Simulation summary

Task: estimate the PET-OMat-S (machine-learned potential) result for Co3Ag3O4 (R-3m) (remark: not the ground state).
Answer: lowest optical phonon frequency at Γ (imaginary shown as negative) 18.03 cm-1

Q: What does DFT (r2SCAN) give for SrCaCu2O4 (I4/mmm) (remark: has imaginary modes; may be too low, without LO-TO splitting)?
A: The phonon cut-off frequency ν<sub>max</sub> is 588 cm-1.

Task: estimate the GFN1-xTB (tight binding) result for rhombohedral BN (under 1 GPa pressure).
Answer: calculated VBM–CBM gap 4.03 eV
As measured, BN (3-layer polytype, R3m) at ambient pressure has an optical gap of 5.95 eV (8 K, micro-photoluminescence).

Task: estimate the DFT (r2SCAN) result for PrBi<sub>2</sub>O<sub>4</sub>Br (P4/mmm, no. 123) (temperature: 300 K).
Answer: median MFP of heat-carrying phonons 30 nm, median velocity of the phonons responsible for heat conduction 2.1 km/s and median phonon scattering time for heat-carrying modes 15 ps

Task: estimate the DFT (r2SCAN) result for YPdIn4 (Cmcm).
Answer: width of the hyperbolic frequency range 0.00 eV and mean imaginary dielectric constant ε₂ due to interband transitions at wavelengths of 800 to 2500 nm 45

Task: estimate the DFT (r2SCAN) result for a (11-20)-oriented surface of SrMg<sub>5</sub>P<sub>4</sub> (P-3m1, no. 164) (6.3 Å thin film).
Answer: surface ionisation energy 4.52 eV

Q: What does DFT (r2SCAN) give for Na2Tl3OsO6 (C2/m)?
A: The average partial charge on sodium by Bader partitioning is 0.89 e, the average partial charge on thallium by Bader partitioning is 0.75 e, the average partial charge on osmium by Bader partitioning is 2.63 e and the average partial charge on oxygen by Bader partitioning is -1.11 e.

Q: What does r2SCAN with spin–orbit coupling give for Ba<sub>2</sub>HgSb<sub>2</sub> (Cmc2<sub>1</sub>, no. 36)?
A: The valence-band spin splitting is 27 meV, the valence-band linear Rashba/Dresselhaus spin-splitting coefficient is 0.96 eV Å, the spin splitting of the conduction band is 19 meV and the CB spin-splitting coefficient α is 0.77 eV Å.